compound	space group	case	experiment	method	calculated band gap [eV]
HgZn₄S₂Se₃	R3m	-	-	DFT-r2SCAN	1.24
Ga₂Ge₄O₁₁	P1̄	-	-	DD-RSH-CAM with spin-orbit coupling	6.36
Ti₂NbGe₃	P6̄m2	-	-	DFT-PBEsol	0.00
brownmillerite Ca₂FeAlO₅	-	-	-	DFT-HSE06	3.28
SrAg2CoF8	P1	-	-	DFT-HSE06	2.14
tetragonal AgO	-	-	AgO (P21/c): band gap 1.1 eV (upper end of a quoted experimental range)	Hartree-Fock	8.48
TiP₃O₉	Cc	-	-	DFT-HSE06	3.05
c-BP	-	-	band gap 2.0 eV (zinc blende)	GW (G0W0@r²SCAN)	2.15
RuI2Cl2	Cmmm	-	-	DFT-HSE06	0.00
K₃PaF₈	I4/mmm	-	-	DFT-HSE06	6.75
Ba2Au3Pb	Pmm2	-	-	PBEsol+D3(BJ)	0.00
VO₂F	P1	-	-	DFT-r2SCAN	1.89
orthopyroxene MgGeO₃	-	-	optical gap 5.68 eV (polycrystal, 295 K, diffuse reflectance)	DFT-r2SCAN	3.84
ikunolite (Bi₄S₃)	R3̄m	-	-	DFT-HSE06	0.00
herzenbergite (SnS)	-	+2% biaxial strain in the (100) plane	unstrained SnS (Pnma): band gap 1.01 eV (powder, diffuse reflectance spectroscopy)	HSEsol	1.62
In2Al3AsSb4	Cm	-	-	DFT (LDA)	0.32
SrSc₂HfO₆	R3	-	-	DFT-HSE06	6.29
Yb₂ScNbO₆	Fm3̄m	-	-	DFT-HSE06	1.93
InGaTeSe	R3m	-	-	HSE06+D3	1.10
TiV₂O₄	Fd3̄m	-	-	DFT-HSE06	2.18
Mg3HgZn2S6	P1	P1 order with 47% unlike pairs	-	DFT-HSE06	3.15
zincblende SnGe	-	-0.75% biaxial strain in the (110) plane	-	DFT-HSE06	0.00
Mg3Hg2ZnS6	P3m1	on the lattice of Cd3Hg2ZnS6	-	r²SCAN+SOC	0.92
Na₂MgS₂	Ibam	-	-	DFT-HSE06	3.77
beta-Mn₂V₂O₇	-	-	band gap 1.75 eV (beta, monoclinic thortveitite-like, powder, UV-vis diffuse reflectance)	GW (G0W0@r²SCAN)	1.93
CrCoRuSi	F4̄3m	-	-	DFT-r2SCAN	0.00
NaPbIn₂Br₅	Cmc2₁	-	-	r²SCAN+rVV10	2.14
Ag₂PtZrO₅	Pnma	-	-	DFT-r2SCAN	1.82
TlAg₅Te₄	Immm	-	-	DFT-HSE06	0.00
CdZnSSe	R3m	on the lattice of HgZnSSe	Cd0.5Zn0.5S0.5Se0.5 (wurtzite, P63mc): band gap 2.45 eV (film, 300 K, optical transmission)	DFT-r2SCAN	1.59
CaAu8In2	C2/m	-	-	DFT-HSE06	0.00
Pb₄SSe₂Te	P2/m	-	-	LAK	0.76